Calculated properties

We ran r2SCAN with HSE06 band edges on Si on Al's site in AlVO4 in C2/m (remark: further charges may be stable) and found that its N_unpaired (q = +1) is 0.00 and its N_unpaired (q = 0) is 1.
When Li2PtP2 in P4/mbm is calculated with r²SCAN, the average Bader volume of Li is 3.6 Å^3, the average Bader volume of Pt is 24.5 Å^3 and the average Bader volume of P is 21.5 Å^3.
When a gallium–magnesium defect pair (Ga_Si–Mg_Si) in alpha-quartz SiO2 is calculated with r²SCAN, the acceptor ionization energy (0/1-) is 1.73 eV and the (1-/2-) thermodynamic transition level above the valence band edge is 2.44 eV.
We ran GGA-PBEsol on K3BrI2 in P-3m1 and found that its formation enthalpy is -1.69 eV atom⁻¹.
When Ge–Se–S glass (47 at.% Ge, 37 at.% Se and 16 at.% S) is calculated with r2SCAN with HSE06's shift (remark: a learned potential made the glass; this method failed a lab check: Tauc gap, between like materials), the calculated Tauc band gap is 1.022 eV.
We ran r2SCAN+rVV10 on CaLa2BiN in P4/mmm and found that its ρ × λ (worst axis) is 15.1 ×10⁻¹⁶ Ω m².
We ran r2SCAN+rVV10 on BaCuSn2Se4 in Cmcm and found that its colour parameter L* is 68, its CIE a* is -3, its CIELAB b* is -8 and its chroma in the CIE L*a*b* colour space is 8.
We ran GGA-PBEsol on the (10-10) surface of Rh2In2Sn in P-3m1 (11.5 Å film) and found that its density of states within about 0.2 eV of the Fermi energy is 0.576 states/eV per atom.
When NiTi in P2_1/m (+1% uniaxial deformation along [100]) is calculated with HISS, the mean atomic volume is 13.3 A^3/atom. In experiments on unstrained NiTi (P21/m), the volume is 13.69 Å³/atom (diffraction).
When MgY2SiO6 in R-3 is calculated with GGA-PBEsol, the static relative permittivity is 28.4.
When ordered AlP0.5As0.5 in Pmn2_1 is calculated with GGA-PBEsol, the static relative permittivity is 11.1.
When Sr2CuZn2P3 in P6_3/mmc is calculated with r²SCAN, the rms vibrational amplitude of phosphorus in the c direction at 298 K is 0.087 Å and the u_rms of P perpendicular to c at 298 K is 0.080 Å.